Simulation summary

Q: What does PBE give for Ni2MnIn (Fm-3m)?
A: The mean atomic volume is 13.9 Å³/atom.
In the lab, it shows a volume of 14.01 Å³/atom (diffraction).

Q: What does LDA give for trigonal YGe2SbTe5 (P3m1) (at 1 GPa)?
A: The electron effective mass is 0.25 m0.

Q: What does r²SCAN+U give for rhombohedral CdCr2O7 (R-3c)?
A: The calculated density is 3.03 g/cm³ and the signed distance to the hull of all other phases (positive above) is 17 meV per atom.

Q: What does phonons alone in PBEsol, at 300 K give for trigonal TlTiTaSe4 (P3m1)?
A: The 300 K mean free path of conduction electrons is 3.8 nm.

Task: estimate the PBEsol result for MgAgAs-type ScAuSn.
Answer: cell length a 6.419 angstrom, calculated density 9.055 g/cm³ and avg. NN distance rNN 2.780 angstrom
When it is measured, a = 6.422 Å (MgAgAs type, X-ray powder diffraction).

Q: What does r2SCAN give for tetragonal Ba2HfSnO6 (P4/mmm)?
A: The r2SCAN electronic dielectric constant is 4.24.

Q: What does PBE+D3(BJ) give for a two-dimensional crystal of monoclinic TaVO5 (P21/m) (1 layer)?
A: The cleavage energy Ecl is 0.42 J/m².

Q: What does r2SCAN give for low carnegieite (NaAlSiO4)?
A: The mean atomic volume is 13.1 Å³/atom.
In experiments on it, the volume is 13.26 Å³/atom (diffraction).

Q: What does PBE give for cubic Al3BP4 (P-43m)?
A: The E_f is -0.45 eV atom⁻¹.

Task: estimate the PET-OMat-S (machine-learned potential) result for Mo (+0.8% biaxial strain in the (001) plane).
Answer: mean atomic volume 16.0 Å³/atom
Measurements on unstrained Mo (Im-3m) find a volume of 15.57 Å³/atom (diffraction).

Q: What does r2SCAN give for orthorhombic CoO(OH) (Pmn21)?
A: The calculated density is 5.59 g/cm³.
Measurements on CoO(OH) (heterogenite, R-3m) find a density of 4.931 g/cm³ (calculated from X-ray cell).

Q: What does vdW-DF-cx+U give for GeSnO4 (Cmmm)?
A: The theoretical largest energy gap near the Fermi level is 1.177 eV and the theoretical occupied-unoccupied gap is 1.177 eV.

Q: What does VASP (PBEsol with hybrid band edges) give for BAs (dopant: Be, doping density: 10^18.87/cm³, growth: 900 °C at anion share 0.33) (remark: in holes, at the solubility limit)?
A: The log10 doping limit (cm⁻³) is 19.22.

Task: estimate the MACE-MPA-0+D3(BJ) (machine-learned potential) result for a two-dimensional crystal of InGaSeTe (two layers, parallel, Se over a hollow).
Answer: interlayer binding energy of the bilayer 0.358 J/m²

Task: estimate the PET-OMAD, anharmonic (SCPH) (on a structure that the potential relaxed and DFT didn't) result for rhombohedral PbHgF4 (R-3m) (temperature: 300).
Answer: static frequency of the softest supercell mode at room temperature from SCPH with an MLIP -17 cm-1, static frequency of the softest cell-doubling mode at room temperature (SCPH, machine-learned potential) -17 cm-1, static SCPH frequency of the lowest zone-center optical mode (when polar) at room temperature using an MLIP 47 cm-1 and anharmonicity measure σ^A at room temperature (SCPH, MLIP) 0.49

Task: estimate the SevenNet-l3i5 (machine-learned potential) result for alpha-Ti (P63/mmc) (-1.6% biaxial strain in the (0001) plane).
Answer: mean atomic volume 17.2 Å³/atom
Experiment gives unstrained Ti (P63/mmc) a volume of 17.64 Å³/atom (diffraction).

Task: estimate the PBE force theorem, Monte Carlo result for Tl2MnPdF6 (P4/mmm) (transition: Néel).
Answer: antiferromagnetic ordering temperature T_N (force theorem) 514 K

Task: estimate the PBEsol result for trigonal SrGaGeH (P3m1).
Answer: shear modulus (VRH average) 42.61 GPa, isotropic Young's modulus in the Voigt–Reuss–Hill (VRH) scheme 100.5 GPa, elastic stiffness c11 141.9 GPa, elastic stiffness c12 33.08 GPa and elastic stiffness c13 22.49 GPa

Q: What does HSE06 give for PbYbF4 (I41/amd)?
A: The theoretical Eg is 1.66 eV.

Q: What does PBE give for Al3Sb2As (I-4m2) (remark: doubtful)?
A: The static k value is 13.7.

Task: estimate the r2SCAN result for tetragonal Sc2Ni2Sn (P4/mbm).
Answer: mean atomic volume 16.8 Å³/atom
Experiment gives Sc2Ni2Sn (P4/mbm) a volume of 17.00 Å³/atom (diffraction).

Q: What does PBEsol give for L12 ScAl3 (at 5 GPa)?
A: The bulk resistivity at room temperature is 5.3 μΩ cm.

Q: What does r²SCAN+rVV10 give for tetragonal CsKI3 (I4/mmm)?
A: The E_f is -1.38 eV atom⁻¹.

Q: What does r²SCAN+U give for rhombohedral Sr2MnFeO6 (R3m)?
A: The theoretical Eg is 0.77 eV.